Computed values

## Ta2Mo2S3Te5 (P3m1)
r2SCAN+rVV10 results
V/N: 23.3 Å³ per atom

## GaZn4Ag4 (I4/mmm)
DFT-r2SCAN results
V/N: 15.7 Å³ per atom

## Sn2O3 (P2_1/c)
DFT-HSE06 results
V/N: 15.3 Å³ per atom

## Al3P2As (P-4m2)
DFT-PBEsol results
V/N: 21.3 Å³ per atom

## Fe5B2As (I4/mcm)
DFT-r2SCAN results
V/N: 10.3 Å³ per atom

## PtV3B4 (Pmmm)
DFT-PBEsol results
V/N: 9.3 Å³ per atom

## Cs2Ba3P4O14 (P2_12_12_1)
r2SCAN+D3 results
V/N: 17.5 Å³ per atom
experiment: volume 17.60 Å³/atom (296 K, diffraction)

## Li2TeI6 (R-3)
PET-OMat-S+D3(BJ) (machine-learned potential) results
V/N: 33.6 Å³ per atom

## SrCaBi2O6 (R3)
revPBE0 results
V/N: 15.5 Å³ per atom

## K2SBr5Cl (I4mm)
WC results
V/N: 28.8 Å³ per atom

## C6H10S2 (P2_1/c)
r2SCAN+rVV10 results
V/N: 10.4 Å³ per atom

## NiPdP (P-62m)
DFT-r2SCAN results
V/N: 12.5 Å³ per atom

## SrLa2Co3O9 (P-1)
r2SCAN+U results
V/N: 11.4 Å³ per atom

## SnRhRuMn (F-43m)
DFT-r2SCAN results
V/N: 15.2 Å³ per atom

## TiZrHf2S4Se4 (C2/m)
BEEF-vdW results
V/N: 25.2 Å³ per atom

## C20H8N2S4 (P2_1), under 3 GPa pressure
PET-OMAD-S+D3(BJ) (machine-learned potential) results
V/N: 9.8 Å³ per atom
experiment: C20H8N2S4 (P21) at ambient pressure: volume 12.16 Å³/atom (298 K, diffraction)